Mg1 N2 Zn2 (space group P-3m1) was studied in DFT-HSE06, where its energy of formation equals -0.20 eV/atom. Within DFT-r2SCAN, Ca2Nb2O7 (space group Fd-3m) is found to have an energy of formation of -3.16 eV/atom. In experiments on Ca2Nb2O7 (P21), the formation enthalpy is -3346 kJ/mol, or -3.153 eV/atom (298.15 K). Within rev-vdW-DF2, ScTaIr2 (space group Cmmm) is found to have an energy of formation of -0.73 eV/atom. Ba3Sc4O9 (space group R-3m) was studied in DFT-r2SCAN, where its energy of formation equals -3.52 eV/atom.